{"formula": "erbium copper silicide (ErCuSi)", "sg": "P63/mmc", "xc": "PBEsol, quasi-harmonic to first order, at constant pressure, with the electrons' part, if any", "heat capacity at constant pressure at 300 K by PBEsol [J/(mol K)]": 70.8}
{"formula": "magnesium hafnium germanide (MgHfGe)", "sg": "Pnma", "case": "element: Ge", "xc": "a learned potential, harmonic, on a structure that the potential relaxed and DFT didn't", "MLIP ratio of the top to the bottom of the first phonon gap (1 if gapless)": 1.2, "zero-point vibrational energy (ZPVE) from a machine-learning interatomic potential [meV per atom]": 34.0, "vibrational entropy at 298 K from a machine-learning potential [J/(mol K)]": 96.0, "Ge phonon band center (MLIP) [1/cm]": 172, "MLIP-predicted per-axis RMS thermal displacement of Ge atoms at 298 K [Å]": 0.075}
{"formula": "LiGaGeO4", "sg": "Imma", "case": "temperature: 300", "xc": "self-consistent phonons (a learned potential corrected by r2SCAN, on DFT's structure as the potential relaxed it when warm)", "vibrational contribution to the free energy at room temperature by SCPH with an interatomic potential corrected to the r2SCAN level [meV per atom]": 60.7, "S_vib (300 K, SCPH, r2SCAN-corrected MLIP) [J/(mol K)]": 98.0, "dynamical stabilization temperature (SCPH, r2SCAN-corrected potential) [K]": 0.0}
{"formula": "hexavanadium tridecaoxide (V6O13)", "sg": "Fmmm", "xc": "PBEsol+DMFT at 600 K", "magnetic-ion contribution to the states at the poorer edge of the DMFT gap (0 if there is no gap or a wide band sets it) [%]": 0.0, "electronic heat capacity coefficient by DMFT [mJ/(mol K²)]": 63}
{"formula": "hexagonal close-packed osmium (Os)", "case": "pressure: 3 GPa", "xc": "DFT-PBEsol", "wavenumber of the lowest-lying optical phonon at the Brillouin zone centre (negative if imaginary) [1/cm]": 170.2, "mean linear expansion coefficient α at room temperature [10⁻⁶/K]": 4.502, "α_⊥c(300 K) [10⁻⁶/K]": 4.026, "CTE ∥ c at room temperature [10⁻⁶/K]": 5.454, "mode-averaged Grüneisen parameter at room temperature": 2.103, "C_p at room temperature [J/(mol K)]": 24.14, "measured": "Os (P63/mmc) at ambient pressure: heat capacity 24.7 J/(mol K) (300 K); Os (close-packed, P63/mmc) at ambient pressure: Grüneisen parameter 2; Os (hcp, P63/mmc) at ambient pressure: linear thermal expansion coefficient 4.57 10⁻⁶/K, linear thermal expansion coefficient 4.9 10⁻⁶/K (in the basal plane); Os (hexagonal, P63/mmc) at ambient pressure: linear thermal expansion coefficient 5.75 10⁻⁶/K (along c, 298 K)"}
{"formula": "rock-salt NaBr", "sg": "Fm-3m", "xc": "DFT-PBE", "mean linear expansion coefficient α at room temperature [10⁻⁶/K]": 44.41, "mode-averaged Grüneisen parameter at room temperature": 1.761, "C_p at room temperature [J/(mol K)]": 52.18, "entropy at 298.15 K [J/(mol K)]": 89.22, "measured": "linear thermal expansion coefficient 41.9 10⁻⁶/K (295 K, compiled room-temperature measurements), Grüneisen parameter 1.56, heat capacity 51.4 J/(mol K) (298.15 K, evaluated compilation), standard entropy 86.82 J/(mol K) (B1, 298 K)"}
{"formula": "CaAl2Si2-type BaMg2As2", "xc": "DFT-PBEsol", "wavenumber of the lowest-lying optical phonon at the Brillouin zone centre (negative if imaginary) [1/cm]": 91.48, "mean linear expansion coefficient α at room temperature [10⁻⁶/K]": 12.74, "α_⊥c(300 K) [10⁻⁶/K]": 11.63, "CTE ∥ c at room temperature [10⁻⁶/K]": 14.97, "mode-averaged Grüneisen parameter at room temperature": 1.268, "C_p at room temperature [J/(mol K)]": 119.30}
{"formula": "hcp magnesium (Mg)", "sg": "P63/mmc", "xc": "PET-OMAD-S (machine-learned potential)", "mean linear expansion coefficient α at room temperature [10⁻⁶/K]": 26.32, "mode-averaged Grüneisen parameter at room temperature": 1.611, "C_p at room temperature [J/(mol K)]": 24.38, "entropy at 298.15 K [J/(mol K)]": 31.40, "measured": "linear thermal expansion coefficient 26 10⁻⁶/K (hcp, 273 to 373 K), Grüneisen parameter 1.42, heat capacity 25.4 J/(mol K) (hcp, 298 K), standard entropy 7.77 cal/(mol K) (298 K, heat capacity integration)"}
{"formula": "lithium fluoride (LiF)", "xc": "r2SCAN+rVV10, quasi-harmonic to first order, at constant pressure, with the electrons' part, if any", "constant-pressure heat capacity C_p at room temperature computed with the r2SCAN functional [J/(mol K)]": 42.2, "measured": "heat capacity 40.2 J/(mol K) (300 K)"}
{"formula": "LaY3I2Cl2O12", "sg": "P21212", "case": "element: I", "xc": "a learned potential, harmonic, on a structure that the potential relaxed and DFT didn't", "MLIP ratio of the top to the bottom of the first phonon gap (1 if gapless)": 1.09, "zero-point vibrational energy (ZPVE) from a machine-learning interatomic potential [meV per atom]": 66.7, "vibrational entropy at 298 K from a machine-learning potential [J/(mol K)]": 408, "I phonon band center (MLIP) [1/cm]": 294, "MLIP-predicted per-axis RMS thermal displacement of I atoms at 298 K [Å]": 0.060}
{"formula": "LiSr3SbO6", "sg": "R-3c", "case": "element: Sb", "xc": "a learned potential, harmonic, on a structure that the potential relaxed and DFT didn't", "MLIP ratio of the top to the bottom of the first phonon gap (1 if gapless)": 1.1, "zero-point vibrational energy (ZPVE) from a machine-learning interatomic potential [meV per atom]": 56.8, "vibrational entropy at 298 K from a machine-learning potential [J/(mol K)]": 250, "Sb phonon band center (MLIP) [1/cm]": 252, "MLIP-predicted per-axis RMS thermal displacement of Sb atoms at 298 K [Å]": 0.057}
{"formula": "rock-salt CsF", "sg": "Fm-3m", "xc": "PBEsol, quasi-harmonic to first order, at constant pressure, with the electrons' part, if any", "heat capacity at constant pressure at 300 K by PBEsol [J/(mol K)]": 51.8, "measured": "heat capacity 51.1 J/(mol K) (298 K)"}
{"formula": "YZrB4", "sg": "Pmmm", "xc": "DFT-PBEsol", "mean linear expansion coefficient α at room temperature [10⁻⁶/K]": 5.386, "mode-averaged Grüneisen parameter at room temperature": 1.301, "C_p at room temperature [J/(mol K)]": 102.54, "entropy at 298.15 K [J/(mol K)]": 79.74}
{"formula": "thallium silver beryllium telluride (TlAgBe2Te4)", "sg": "I-4", "xc": "PBEsol, harmonic", "ratio of top to bottom frequency of the first phononic bandgap calculated with PBEsol (set to 1 when there is no gap)": 2.58, "ZPE (PBEsol) [meV per atom]": 33.4, "vibrational contribution to the entropy at T = 298 K from DFT-PBEsol [J/(mol K)]": 307.2, "PBEsol harmonic phonon heat capacity C_V at 298 K [J/(mol K)]": 181.6}
{"formula": "InBNAs", "sg": "R3m", "xc": "DFT-PBEsol", "entropy at 298.15 K [J/(mol K)]": 79.88}
{"formula": "barium palladium rhodium nitride (Ba2PdRhN2)", "sg": "Pmmm", "xc": "r2SCAN, harmonic", "ω_upper/ω_lower of the lowest phonon gap (r2SCAN, 1 if none)": 1.16, "r2SCAN zero-point vibrational energy [meV per atom]": 43.9, "vibrational contribution to the entropy at 298 K using the r²SCAN functional [J/(mol K)]": 194.4}
{"formula": "Bi2GeSe4", "sg": "R-3m", "xc": "PET-MAD, harmonic (on a structure that the potential relaxed and DFT didn't)", "MLIP ratio of the top to the bottom of the first phonon gap (1 if gapless)": 1, "zero-point vibrational energy (ZPVE) from a machine-learning interatomic potential [meV per atom]": 18.2, "vibrational entropy at 298 K from a machine-learning potential [J/(mol K)]": 328.3, "harmonic heat capacity at 298 K by a learned potential [J/(mol K)]": 170.8}
{"formula": "barium copper telluride (BaCu2Te2)", "sg": "Pnma", "case": "temperature: 600", "xc": "self-consistent phonons (a learned potential corrected by r2SCAN, on DFT's structure as the potential relaxed it when warm)", "S_vib (600 K, SCPH, r2SCAN-corrected MLIP) [J/(mol K)]": 314.5, "σ^A (600 K, SCPH, r2SCAN-corrected MLIP, no zero-point motion)": 0.49}
{"formula": "LiBF4", "sg": "P21", "xc": "a learned potential, harmonic, at constant volume, on a structure that the potential relaxed and DFT didn't", "harmonic heat capacity at 298 K by a learned potential [J/(mol K)]": 102.0}
{"formula": "rock-salt indium monotelluride (InTe)", "xc": "PET-OMAD-S (machine-learned potential)", "mean linear expansion coefficient α at room temperature [10⁻⁶/K]": 24.22, "mode-averaged Grüneisen parameter at room temperature": 2.340, "C_p at room temperature [J/(mol K)]": 51.72, "entropy at 298.15 K [J/(mol K)]": 100.84, "measured": "InTe (I4/mcm): heat capacity 50.68 J/(mol K) (298.15 K, adiabatic calorimetry), standard entropy 105.7 J/(mol K) (298 K)"}
{"formula": "cobalt ditelluride", "sg": "Pnnm", "xc": "PBEsol with the coupling to phonons", "γ [mJ/(mol K²)]": 9.45, "measured": "Sommerfeld coefficient 12.45 mJ/(mol K²) (below 7 K, from the heat capacity, on a single crystal)"}
{"formula": "Ca2AsI", "sg": "R-3m", "xc": "DFT-PBEsol", "mean linear expansion coefficient α at room temperature [10⁻⁶/K]": 20.01, "mode-averaged Grüneisen parameter at room temperature": 1.513, "C_p at room temperature [J/(mol K)]": 98.52, "entropy at 298.15 K [J/(mol K)]": 159.16}
{"formula": "yttrium niobium boride (YNbB4)", "sg": "P6/mmm", "xc": "r2SCAN, harmonic, at constant volume", "harmonic phonon specific heat C_ph at 298 K using the r2SCAN functional [J/(mol K)]": 97.8}
{"formula": "Y4AsP2", "sg": "C2/c", "xc": "PBEsol, harmonic", "ratio of upper to lower edge frequency of the lowest phonon band gap (PBEsol, 1 if no gap)": 1.28, "ZPE (PBEsol) [meV per atom]": 34.2, "vibrational contribution to the entropy at T = 298 K from DFT-PBEsol [J/(mol K)]": 219.8, "PBEsol harmonic phonon heat capacity C_V at 298 K [J/(mol K)]": 161.7}
{"formula": "cadmium zinc sulfide (CdZnS2)", "sg": "P3m1", "xc": "PET-OMAD-S (machine-learned potential)", "wavenumber of the lowest-lying optical phonon at the Brillouin zone centre (negative if imaginary) [1/cm]": 53.32, "mean linear expansion coefficient α at room temperature [10⁻⁶/K]": 5.395, "α_⊥c(300 K) [10⁻⁶/K]": 5.729, "CTE ∥ c at room temperature [10⁻⁶/K]": 4.726, "mode-averaged Grüneisen parameter at room temperature": 0.611, "C_p at room temperature [J/(mol K)]": 91.88}
{"formula": "B2 ScRu", "xc": "PET-OMAD-S (machine-learned potential)", "mean linear expansion coefficient α at room temperature [10⁻⁶/K]": 8.994, "mode-averaged Grüneisen parameter at room temperature": 1.555, "C_p at room temperature [J/(mol K)]": 47.28, "entropy at 298.15 K [J/(mol K)]": 62.12}
{"formula": "rock-salt calcium sulfide (CaS)", "sg": "Fm-3m", "case": "pressure: 1 GPa", "xc": "DFT-PBEsol", "mean linear expansion coefficient α at room temperature [10⁻⁶/K]": 12.43, "mode-averaged Grüneisen parameter at room temperature": 1.424, "C_p at room temperature [J/(mol K)]": 46.54, "entropy at 298.15 K [J/(mol K)]": 54.84, "measured": "CaS (Fm-3m) at ambient pressure: heat capacity 47 J/(mol K) (298 K), standard entropy 56.48 J/(mol K) (298 K); CaS (rock salt, Fm-3m) at ambient pressure: linear thermal expansion coefficient 17 10⁻⁶/K (298 K)"}
{"formula": "Lu-Pt-Ga compound LuPt2Ga2", "sg": "I4/mmm", "xc": "PET-MAD, harmonic, on a structure that the potential relaxed and DFT didn't", "MLIP ratio of the top to the bottom of the first phonon gap (1 if gapless)": 1, "zero-point vibrational energy (ZPVE) from a machine-learning interatomic potential [meV per atom]": 22.1, "vibrational entropy at 298 K from a machine-learning potential [J/(mol K)]": 211.5}
{"formula": "cubic lithium sulfide (Li2S)", "case": "pressure: 10 GPa", "xc": "PET-OMAD-S (machine-learned potential)", "wavenumber of the lowest-lying optical phonon at the Brillouin zone centre (negative if imaginary) [1/cm]": 457.1, "mean linear expansion coefficient α at room temperature [10⁻⁶/K]": 11.69, "mode-averaged Grüneisen parameter at room temperature": 1.196, "C_p at room temperature [J/(mol K)]": 57.12, "entropy at 298.15 K [J/(mol K)]": 46.62, "measured": "Li2S (Fm-3m) at ambient pressure: standard entropy 61 J/(mol K) (298 K)"}
{"formula": "TiRh6SiB3", "sg": "P-6m2", "case": "temperature: 300", "xc": "PET-OMAD, anharmonic (SCPH), at 300 K, on a structure that the potential relaxed and DFT didn't", "volume at room temperature from SCPH with a machine-learned potential [Å3/atom]": 11.71, "S_vib (300 K, SCPH, MLIP) [J/(mol K)]": 283}
{"formula": "barium rhodium antimonide (BaRh2Sb2)", "sg": "I4/mmm", "case": "element: Sb", "xc": "r2SCAN+rVV10, harmonic, at constant volume", "harmonic phonon specific heat C_ph at 298 K using the r2SCAN functional [J/(mol K)]": 120.0}
{"formula": "potassium titanium selenide (KTiSe2)", "sg": "R-3m", "case": "double counting: fixed, kelvin: 600", "xc": "PBEsol+DMFT at 600 K with a fixed double counting", "magnetic-ion contribution to the states at the poorer edge of the DMFT gap (0 if there is no gap or a wide band sets it) [%]": 0.0, "electronic heat capacity coefficient by DMFT [mJ/(mol K²)]": 23.6}